Calculated properties

Q: What does PET-OMAD-S (machine-learned potential) give for W2MoGa2 (P4/mbm)?
A: The ΔHf is 0.24 eV/atom.

Q: What does r2SCAN+rVV10 give for PmMgIn2 (Fm-3m, No. 225)?
A: The ΔHf is -0.41 eV/atom.

Task: estimate the PBEsol result for Ag2Zn8Ga (C2/m).
Answer: ΔHf 0.00 eV/atom

Q: What does r2SCAN+rVV10 give for BaHgS2 (Pmc21, No. 26)?
A: The ΔHf is -1.40 eV/atom.

Task: estimate the r2SCAN result for Mn6SiB2 (Immm, No. 71).
Answer: ΔHf -0.24 eV/atom

Q: What does r2SCAN give for Sc5Sb4Se (Immm, No. 71)?
A: The ΔHf is -1.28 eV/atom.

Q: What does r2SCAN give for Ca3Ga4C6 (P6/mmm, No. 191)?
A: The ΔHf is -0.36 eV/atom.

Task: estimate the PBEsol result for CsKS (P4/nmm, No. 129).
Answer: ΔHf -1.08 eV/atom

In the lab, YMg (Pm-3m) shows a formation enthalpy of -25.2 kJ/mol (powder).
Q: What does PBEsol give for B2 YMg (Pm-3m, No. 221)?
A: The ΔHf is -0.10 eV/atom.

Q: What does HSE06 give for Ca2GeSe3 (P-3m1, No. 164)?
A: The ΔHf is -1.48 eV/atom.

In the lab, Pt3Sn (Pm-3m) shows a formation enthalpy of -200 kJ/mol (at 298 K, by direct calorimetry).
Task: estimate the r2SCAN result for Pt3Sn (Fm-3m, No. 225).
Answer: ΔHf -0.23 eV/atom

Task: estimate the r2SCAN+rVV10 result for Ga4SnTe7 (Pmn21).
Answer: ΔHf -0.34 eV/atom

Q: What does r2SCAN give for Y3Rh3Zn (Cmcm, No. 63)?
A: The ΔHf is -0.81 eV/atom.

Q: What does PET-OMAD-S+D3(BJ) (machine-learned potential) give for RbZnSbCl6 (P312, No. 149)?
A: The ΔHf is -1.29 eV/atom.

Task: estimate the PBEsol result for CrHfTaC3 (Imm2, No. 44).
Answer: ΔHf -0.45 eV/atom

In experiments on CeB6 (Pm-3m), the formation enthalpy is -81 kcal/mol (298 K).
Q: What does PBE give for CeB6 (Pm-3m, No. 221)?
A: The ΔHf is -0.52 eV/atom.

Q: What does r2SCAN+rVV10 give for C22H34N2Ni2O20 (P-1, No. 2)?
A: The ΔHf is -0.68 eV/atom.

Task: estimate the SevenNet-l3i5+D3(BJ) (machine-learned potential) result for In3Ga4NAs6 (Cm, No. 8).
Answer: ΔHf -0.19 eV/atom

Task: estimate the r2SCAN+rVV10 result for Ba4Ag2As2SeS (P-3m1, No. 164).
Answer: ΔHf -1.53 eV/atom

Task: estimate the r2SCAN result for LaLu3As4 (Cmmm, No. 65).
Answer: ΔHf -1.71 eV/atom

Task: estimate the r2SCAN+rVV10 result for CsNaHfSe3 (Cmcm, No. 63).
Answer: ΔHf -1.53 eV/atom

Q: What does r2SCAN+rVV10 give for MnV2Se4S2 (R3m)?
A: The ΔHf is -0.75 eV/atom.

Task: estimate the r2SCAN result for Ra2Mg3H10 (C2/m, No. 12).
Answer: ΔHf -0.43 eV/atom

Q: What does r2SCAN+rVV10 give for Cs2Mn3Te4 (Ibam, No. 72)?
A: The ΔHf is -0.95 eV/atom.

When CaGeO3 (triclinic, P-1) is measured, the formation enthalpy is -1285.3 kJ/mol (298 K).
Task: estimate the SCAN result for orthorhombic CaGeO3 perovskite.
Answer: ΔHf -2.48 eV/atom

Task: estimate the r2SCAN+rVV10 result for BeSnBi2 (P4/nmm, No. 129).
Answer: ΔHf 0.28 eV/atom

Task: estimate the PET-OMat-S (machine-learned potential) result for Ba8PbGeP2 (P4/mmm, No. 123) (2:2 superlattice).
Answer: ΔHf -0.62 eV/atom

Task: estimate the LDA result for La2Pd2Pt2AgGa3 (I212121, No. 24) (remark: doubtful: it includes the strain energy of another functional's geometry).
Answer: ΔHf -0.80 eV/atom

Q: What does r2SCAN+SOC give for Fr4BiAsSb4 (Fmm2, No. 42) (remark: doubtful: it includes the strain energy of another functional's geometry)?
A: The ΔHf is -0.46 eV/atom.

Q: What does r2SCAN+rVV10 give for Pb3Se4 (C2/m, No. 12)?
A: The ΔHf is -0.49 eV/atom.

Task: estimate the r2SCAN result for TiGe3N5 (R-3m, No. 166).
Answer: ΔHf -0.47 eV/atom

Task: estimate the r2SCAN result for Y3MnPt12 (P4/mmm, No. 123).
Answer: ΔHf -0.91 eV/atom